Calculated properties

r²SCAN+rVV10 run on CuNi(CN)4 (Cmcm, No. 63) finished: theoretical band gap = 1.20 eV; vs observed: band gap = 2.7 eV (powder, diffuse reflectance edge)
r²SCAN+rVV10 run on CsKCd2As2 (P4mm) finished: electrons per atom (filled shells, As 4s) = 1.8, band centre from the valence band top (filled shells, As 4s) = -10.23 eV, electrons per atom (filled shells, As 4p) = 4.7, band centre from the valence band top (filled shells, As 4p) = -1.93 eV